With r2SCAN, we obtain for Ca2AuAs (Fm-3m) a bulk over shear modulus of 1.69, a longitudinal sound speed of 4.02 km/s, a transverse sound speed of 2.31 km/s, a mean sound speed of 2.57 km/s, a Debye temperature of 267 K and a minimum lattice thermal conductivity of 0.59 W/(m K).
Calculations on Sc2GaBi (Cmcm) with r2SCAN yield an absorption of a small sphere in water (400 to 700 nm) of 15 μm²/μm³ and an absorption of a small sphere in water (700 to 1350 nm) of 5.1 μm²/μm³.
Calculations on Ag2HgSnSe4 (I-42m) with HSE06 yield a volume of 28.3 Å³ per atom. In the lab, Ag2HgSnSe4 (Pmn21) shows a volume of 27.13 Å³/atom (diffraction).
Calculations on Li6V2OF11 (P1) with r2SCAN+U yield an electron density of states mass of 20 m_e, an effective density of conduction states at 300 K of 2.2e+21 per cm³, a distance to the next conduction band of its spin of 0.11 eV, a distance to the conduction bottom of the other spin of 0.97 eV, a hole density of states mass of 19 m_e and an effective density of valence states at 300 K of 2.1e+21 per cm³.
With Boltzmann equation in r2SCAN, we obtain for Ag3Ge2Si3P6 (I-43m) (temperature: 300) a mean width of the phonons, as a share of their frequency, at 300 K by the Boltzmann equation in r2SCAN of 4.61 %.
With r2SCAN shifted to the HSE06 gap, we obtain for Li4Ba3As4 (Immm) a computed onset above band gap of 1.04 eV, an onset of direct absorption at 10 per μm of 2.70 eV, a direct absorption at 589 nm of 6.8 per μm and an efficiency of an ideal solar cell 0.5 μm thick by direct absorption of 8.4 %.
Calculations on Sr2Pd4GaSb3 (P-4m2) with r2SCAN yield a density of 7.66 g/cm³.
With r2SCAN, we obtain for Mg3PdZn (C2/m) a reflectance (450 nm) of 74 %, a reflectance (550 nm) of 79 %, a reflectance (633 nm) of 76 % and a reflectance (650 nm) of 76 %.
With PET-OMAD-S (machine-learned potential), we obtain for 2H delafossite silver aluminium oxide a bulk modulus of 165 GPa.
Calculations on Ti3Si (Pm-3n) with PET-OMat-S (machine-learned potential) yield an energy of formation of -0.45 eV per atom.
Calculations on lithiomarsturite (LiCa2Mn2Si5O14(OH)) with r2SCAN+U yield a log moment slope with log volume of 0.02 and a hydrostatic bulk modulus of 99.0 GPa.
With r2SCAN+U, we obtain for ZnMnWO6 (P4_2nm) a mean phonon frequency (Zn) of 174 cm-1, a mean phonon frequency (Mn) of 334 cm-1, a mean phonon frequency (W) of 184 cm-1 and a mean phonon frequency (O) of 468 cm-1.
With HSE06, we obtain for ordered HgPbTe0.5Se1.5 (Fmm2) a computed band gap of 0.71 eV.
Calculations on SrSiF6 (Fm-3m) with PBEsol yield a shear modulus (Hill average) of 22.36 GPa, a Young's modulus (Hill average) of 59.50 GPa, an elastic constant C11 of 152.1 GPa, an elastic constant C12 of 11.81 GPa and an elastic constant C44 of 7.74 GPa.
With HSE06, we obtain for Cs2TcBr5Cl (I4mm) a computed band gap of 2.78 eV.
Calculations on CsMgAlH6 (Imma) with r2SCAN yield an energy above hull of 0.0 meV/atom, a cohesive energy of 2.52 eV/atom and a density of 2.77 g/cm³.
Calculations on InGa2NpCl6 (R3) with r2SCAN+rVV10 yield a net moment of 0.40 μB per atom.
With HSE06, we obtain for Ga2BN2P (Imm2) (+1% uniaxial strain along [001]) a computed smallest direct gap of 2.357 eV.
Calculations on 1L-bismuth selenide/1L-indium monoselenide with r2SCAN+rVV10 yield a binding energy of 12.60 meV/Å² and a spacing of 3.396 Å.
With HSE06+D3, we obtain for ytterbium oxide chloride (R-3m) (remark: 4f levels left out) a computed band gap of 6.07 eV.
Calculations on La3ScSe4O4 (C2) with r2SCAN yield a density of 5.918 g/cm³, a mean distance to the nearest neighbour of 2.295 Å, a lattice constant a of 5.962 Å, a lattice constant b of 13.31 Å, a lattice constant c of 5.953 Å and a β of the conventional cell of 90.01 °.
Calculations on K2HfNbO6 (Fm-3m) with PBEsol yield an energy of formation of -2.58 eV per atom.
Calculations on Y4Te3 (I-43d) with HSE06 yield a computed band gap with spin-orbit coupling of 0.00 eV.
With PBEsol, we obtain for Ga3PAs2 (Pmm2) an energy of formation of -0.34 eV per atom.
With r2SCAN, we obtain for La2Pt4Ga3Sb (P-4m2) a width of hyperbolic range of 0.00 eV and a mean interband ε2 from 800 to 2500 nm of 40.
With HSE06, we obtain for K2Sc2Bi2Se (I4/mmm) a computed band gap of 0.00 eV.
With r2SCAN, we obtain for Mn2Ga5(110) surface (P4/mbm) a work function of 4.41 eV.
Calculations on Ba4Ag2O (P21/m) with r2SCAN yield a mean Bader charge (Ba) of 1.12 e, a mean Bader charge (Ag) of -1.50 e and a mean Bader charge (O) of -1.47 e.
Calculations on K2CrO3(SO4) (P2_1/c) with r2SCAN yield an electrons per atom (filled shells, O 2p) of 4.8 and a band centre from the valence band top (filled shells, O 2p) of -2.40 eV.
With HSE06, we obtain for MgCoGaO4 (P4_122) a computed band gap of 4.09 eV.
Calculations on magnesium difluoride (Pbcn) with r2SCAN yield an energy above hull of 7 meV/atom, a cohesive energy of 4.98 eV/atom and a density of 3.22 g/cm³. In experiments on MgF2 (P42/mnm), the cohesive energy is 352 kcal/mol. In experiments on MgF2 (sellaite, P42/mnm), the density is 3.15 g/cm³ (298 K).
With r2SCAN+U, we obtain for K6CoF8 (R-3m) a computed least direct gap of 3.99 eV.